kotulskite (palladium monotelluride), [0001] axis strained uniaxially by -2.25% by AM05 (remark: without LO-TO splitting) => highest zone-center phonon 210 cm⁻¹
V13Cr3 (space group Amm2), neutral hydrogen interstitial defect (H_i), 32-site supercell by r2SCAN meta-GGA => largest shift of a host atom 0.085 Å
TiCo2Sn (space group P4/mmm), (001) in-plane biaxial strain of +1% by PBEsol+SOC => density of states within about 0.2 eV of the Fermi level 0.764 states/eV per atom, largest spin moment on one atom 0.854 μB, largest orbital moment on one atom, in size 0.050 μB; vs lab value: unstrained TiCo2Sn (Fm-3m): ordered moment = 1.03 μB (for Co, Moment per Co)
KCuS (space group Pnma), Mg on Cu's site by r2SCAN+rVV10 with HSE06 band edges => emission width at 300 K (hole capture at charge 0) 0.43 eV
AlFeNi2C (space group P4/mmm) by DFT (PBEsol) => volume 10.3 Å³ per atom
PdNpCl6 (space group C2/m) by r2SCAN+rVV10 => electron mass (along c) 1.3 m_e, electron mass (along b) 8.6 m_e
NaInSe2 (space group R-3m), structure from r2SCAN relaxation by LC-ωPBE => calculated band gap 6.25 eV
post-perovskite calcium iridate, substitutional selenium impurity at the oxygen site (Se_O) (4-fold site), substituted fraction x = 1/18 by HSE06 hybrid DFT => substitution energy 4.43 eV
Pt5Ag6 (space group C2/m) by r2SCAN meta-GGA => volume 16.2 Å³ per atom
RbTmS2 (space group R-3m) by r2SCAN+rVV10 => hole mass (in the ab plane) 0.60 m_e, hole mass (along c) 4.6 m_e
Nb4SnC2Bi (space group P-6m2) by r2SCAN meta-GGA => width of hyperbolic range 0.00 eV, mean interband ε2 from 800 to 2500 nm 39
SrMg2N2 (0001) surface (space group P-3m1), Mg termination above N, from the bulk band edges by r2SCAN meta-GGA => surface electron affinity 0.92 eV
Co8Fe4AlSi3 (space group Pm-3m) by r2SCAN meta-GGA => magnetic moment 1.44 μB per atom
amorphous C46H32Si12B10 at 2.359 g/cm³ by r2SCAN+rVV10 (remark: a learned potential made the glass) => harmonic heat capacity (500 K) 1.43 J/(g K), harmonic heat capacity (600 K) 1.60 J/(g K)
CaFeO(AsO4) (space group P2_12_12_1) by r2SCAN+U => elastic constant (C11) 183 GPa, elastic constant (C12) 41.7 GPa, elastic constant (C13) 62.6 GPa, elastic constant (C22) 92.2 GPa, elastic constant (C23) 40.9 GPa, elastic constant (C33) 196 GPa
GaAlB2P4 (space group P3m1) by PET-MAD-S 1.6 (machine-learned potential) (remark: without LO-TO splitting) => highest zone-center phonon 749 cm⁻¹
Sr2Ca2Si3GeN4 (space group Pm) by HSE06 hybrid DFT (remark: doubtful: it includes the strain energy of another functional's geometry) => formation energy -0.66 eV per atom
Zr4AuIn3 (104) surface (space group P4/mmm) by r2SCAN+rVV10 => surface energy 1.64 J/m²
C10H10Br2N2O3 (space group P-1) by r2SCAN+rVV10 => mean Bader charge (C) 0.51 e, mean Bader charge (H) 0.12 e, mean Bader charge (O) -1.21 e, mean Bader charge (N) -1.31 e, mean Bader charge (Br) -0.01 e
CoNiSi4 (space group P4/mmm) by r2SCAN meta-GGA => formation energy -0.42 eV per atom
Rb2USe2S2 (space group Immm) by r2SCAN+rVV10 => calculated band gap 0.52 eV
SrAu6Zn (space group P4/mmm) by r2SCAN meta-GGA => colour CIELAB (L*) 85, colour CIELAB (a*) 0.00, colour CIELAB (b*) 17, colour CIELAB (C*) 17
β-manganese(II) sulfide by r2SCAN+rVV10 => calculated band gap 2.01 eV
Na2TiF6 (space group P-31m) by DFT (PBEsol) => elastic constant C44 33.09 GPa, highest zone-centre vibration of the computed cell 591.8 cm⁻¹, Poisson's ratio (Hill average) 0.271, longitudinal speed of sound in a polycrystal 5.188 km/s, transverse speed of sound in a polycrystal 2.907 km/s, elastic Debye temperature 410.1 K
titanium dioxide (100) (P4_2/mnm)/trigonal calcium iodide (0001) stack by r2SCAN+rVV10 with HSE06 band edges => valence offset (film less substrate) -1.36 eV, conduction offset (film less substrate) -2.27 eV
CuAu-ordered CuAlSe2 (space group P-4m2) by DFT-LDA => volume 20.7 Å³ per atom; vs lab value: CuAlSe2 (I-42d): volume = 21.54 Å³/atom (diffraction)
SnTaTe2 (space group P-6m2) by r2SCAN+rVV10 => unscreened plasma energy of free electrons 3.50 eV, least unscreened plasma energy over polarisations 1.84 eV, lowest plasmon 17.55 eV, sunlight absorbed by an opaque piece 53 %, daylight through a 10 nm film 35 %, width of hyperbolic range 0.14 eV
LuCu3S3 (space group R-3) by r2SCAN meta-GGA => electron effective mass 0.67 electron masses
Li2MnSiSe4 (space group I-42m), +1.5% biaxial strain in the (001) plane by r2SCAN meta-GGA (remark: doubtful) => hole mass (harmonic mean over directions) 0.766 m_e
AgSnAsTe3 (space group P2_1/m) by HSE06 + spin-orbit coupling => undoped carriers of each sign (300 K) 8.1e+14 per cm³, undoped carriers of each sign (600 K) 6.2e+17 per cm³, undoped carriers of each sign (900 K) 7.6e+18 per cm³
Zn4Se3Te (space group Pmm2) by r2SCAN meta-GGA (remark: without LO-TO splitting) => highest zone-center phonon 220 cm⁻¹
ZrMo2O8 (space group C2/c) by r2SCAN meta-GGA => electron effective mass 2.00 electron masses